At the r2SCAN meta-GGA level, alpha-Al₄SiC₄ shows a root-mean-square displacement of Al along one axis at 298 K of 0.062 Å, a root-mean-square displacement of Si along one axis at 298 K of 0.055 Å and a root-mean-square displacement of C along one axis at 298 K of 0.060 Å. According to r2SCAN meta-GGA, Ba₃PtAu₂ [Cmmm] has a Bader partial charge averaged over Ba sites of 1.24 e, a Bader partial charge averaged over Pt sites of -1.46 e and a Bader partial charge averaged over Au sites of -1.13 e. At the r2SCAN+rVV10 level, RbScInTe3 [P21/m] shows a calculated E_g of 0.00 eV. According to r2SCANh, Cu₈GeS₆ [Pna2₁] has a calculated E_g of 1.97 eV. According to r2SCAN meta-GGA, Sc₁₁Mg₁₃ [Cmmm] has a formation energy from the elements of -0.04 eV per atom. At the r2SCAN with HSE06 band edges level, an O monovacancy in β-magnesium sulphate (crystallographic site 8d, x/a = 0.12, y/b = 0.07, z/c = 0.34) (remark: further charges may be stable) shows a FWHM at 300 K of the luminescence from electron capture by a centre of charge +2 of 1.23 eV. According to r2SCAN+rVV10, C15H26Br2N2Zn [P1] has a stiffness matrix element C24 of -0.3 GPa, a stiffness matrix element C25 of -0.9 GPa, a stiffness matrix element C26 of -3.0 GPa, a stiffness matrix element C34 of 1.2 GPa, a stiffness matrix element C35 of 0.9 GPa and a stiffness matrix element C36 of -1.0 GPa. At the r2SCAN meta-GGA level, Ba2MgTaO6 [Fm-3m] shows a frequency of the uppermost O NQR line of 0.310 MHz. According to r2SCAN meta-GGA, SrMgAu4Sn2 [R-3m] has a L* value of 84, an a* of 3, a color parameter b* of 2 and a chroma (C*_ab) of 3. At the r2SCAN meta-GGA level, Ca₄Cu₃AuGa₂ [Cm] (+2% biaxial (001) strain at constant perpendicular cell length) shows a minimum optical phonon frequency ω_min at the Γ point (imaginary modes negative) of 57.29 1/cm. According to HSE06 + SOC, conduction electrons in Sr₂PdZrO₆ [P2₁/c] has a maximum PF/τ at 300 K of 37 ×10¹⁰ W/(m K² s), a maximum PF/τ at 600 K of 68 ×10¹⁰ W/(m K² s) and a maximum PF/τ at 900 K of 92 ×10¹⁰ W/(m K² s). At the a hydrogen-like model (on r2SCAN+rVV10's band mass) level, Cu in an interstitial position in ordered In₀.₈₇₅Ga₀.₁₂₅P [F4̄3m] (remark: a hydrogen-like estimate) shows a donor energy level below the bottom of the conduction band of 0.01 eV and a deepest defect level measured from the nearest band edge of 0.01 eV. At the r2SCAN meta-GGA level, TlLaO [P4/nmm] shows an unscreened intraband plasma energy of 3.50 eV, a minimum Drude plasma frequency over polarization directions of 1.47 eV, an energy of the lowest-lying plasmon of 12.57 eV, a solar energy absorption of an opaque layer of 47 % and a hyperbolic bandwidth of 0.27 eV. According to r2SCAN+U, Ni₂MoO₆ [P1] has a volume of 12.6 Å³/atom. When K0.5Na0.5NbO3 (alloy, Amm2) is measured, the density is 4.46 g/cm³ (hot-pressed, dense ceramic). According to r2SCAN meta-GGA, ordered K₀.₅Na₀.₅NbO₃ [Pm] has an energy above the convex hull of 12 meV atom⁻¹, an E_coh of 5.93 eV per atom and a ρ of 4.49 g/cm³. According to r2SCAN+rVV10, C₁₄H₁₅NO₃S [P2₁] has a shear elastic modulus of 5.1 GPa, a Young's modulus of elasticity of 13.4 GPa, a Poisson's coefficient ν of 0.31, a ρ of 1.41 g/cm³, a K of 11.1 GPa and a universal anisotropy index (5G_V/G_R + K_V/K_R − 6) of 0.73. At the r2SCAN meta-GGA level, Ti8C4Bi [C2/m] shows a N(E_F) with SOC of 0.51 per eV per atom. According to r2SCAN+rVV10 with HSE06 band edges, a C interstitial in Sc₂CF₂ [P3̄m1] (under the most favorable growth conditions for the defect) has a formation energy E_f of the defect with charge +1 for a Fermi level at the top of the valence band of 1.61 eV, a formation energy E_f of the defect with charge 0 for a Fermi level at the top of the valence band of 2.59 eV and a formation energy E_f of the defect with charge -1 for a Fermi level at the top of the valence band of 3.89 eV. According to r2SCAN+rVV10, V-ended V₂AlC(0001) covered by Na(110) has a work of separation W_sep of 1.47 J/m^2, a work of adhesion W_ad (at most 2γ_metal) of 0.53 J/m^2, an angle of contact of 0 degrees and an interfacial separation of 2.79 Å. Experiment gives Sc5Pb3 (P63/mcm) a formation enthalpy of -490 kJ/mol (by direct synthesis calorimetry). At the revPBE level, Sc₅Pb₃ [P6₃/mcm] shows a formation energy from the elements of -0.45 eV per atom. At the r2SCAN meta-GGA level, Mg₃RuAg₂In₃ [P6̄2m] shows a Ru 4d orbital occupancy per atom of 7.7, an occupied Ru 4d band center relative to the Fermi level of -1.77 eV, an Ag 4d orbital occupancy per atom of 9.8, an occupied Ag 4d band center relative to the Fermi level of -5.46 eV, an In 5s orbital occupancy per atom of 1.3 and an occupied In 5s band center relative to the Fermi level of -5.91 eV. According to DFT-LDA, NaTlTe2 [P-6m2] (remark: doubtful: it includes the strain energy of another functional's geometry) has a formation energy from the elements of -0.35 eV per atom. According to G0W0@r2SCAN, cubic perovskite caesium calcium chloride [Pm3̄m] (using the r2SCAN-rVV10 relaxed structure) has a calculated E_g of 8.58 eV. According to HSE06 hybrid DFT, the (100) face of okayamalite (Ca₂B₂SiO₇) (7.1 Å slab) has a surface energy γ of 0.82 J/m^2. According to r2SCAN+rVV10, 1L-MoSi₂N₄/1L-MoTe₂ has an E_bind of 18.73 meV/Å^2, an interlayer spacing of 3.625 Å and a dipole-induced potential step at the interface of -0.144 eV. At the OFR2 level, NbVN₂ [Imm2] (+1.2% strain applied along the [001] axis) shows a density of states N(E) averaged over approximately E_F ± 0.2 eV of 0.134 states/eV per atom. At the r2SCAN+rVV10 level, TlAmSe₂ [R3̄m] shows a magnetic moment of 0.00 μB/atom. At the r2SCAN meta-GGA level, CdGa₄As₄Se [Cm] shows a volume of 23.8 Å³/atom. According to r2SCAN meta-GGA, MgTa2S4 [Imm2] has a stiffness matrix element C44 of 15.6 GPa, a stiffness matrix element C55 of 79.6 GPa and a stiffness matrix element C66 of 1.1 GPa. At the r2SCAN+rVV10 level, C₁₃H₈Br₂INO [P1̄] shows an energy above the convex hull of 302 meV atom⁻¹, an E_coh of 5.05 eV per atom, a ρ of 2.47 g/cm³ and a spin-orbit-corrected formation energy per atom of -0.007 eV per atom. At the G0W0+BSE level, Na₂Se₅ [C2/m] shows a median optical transition energy of 3.405 eV. According to RPA@r2SCAN, InAlO₃ [Pm3̄m] has a formation energy from the elements of -2.10 eV per atom.